{"formula": "rubidium iron sulfide (RbFeS2)", "sg": "#15", "xc": "r²SCAN+rVV10", "maximum sphere-projected spin moment [μ_B]": 3.24, "lab value": "ordered moment 1.83 μB (for Fe)"}
{"formula": "La-V-Sn compound LaV6Sn6", "sg": "#191", "case": "(10-11)-oriented surface, 8.4 Å film", "xc": "GGA-PBEsol", "average nearest-neighbor distance [Å]": 2.613, "separation of the film's two opposite outermost atomic planes [Å]": 7.484, "closest atom–atom distance [Å]": 2.358}
{"formula": "thallium copper cobalt chloride (TlCuCoCl6)", "sg": "#1", "xc": "HSE", "max. abs. magnetic moment per Co atom (within atomic spheres) [μ_B]": 2.67, "max. abs. magnetic moment per Cu atom (within atomic spheres) [μ_B]": 0.65}
{"formula": "SnGa4Sb2Se(001) surface", "sg": "#121", "case": "terminated by a half layer of Sb over 2 Ga, from the bulk band edges", "xc": "HSE", "conduction band minimum below the vacuum level [eV]": 4.2}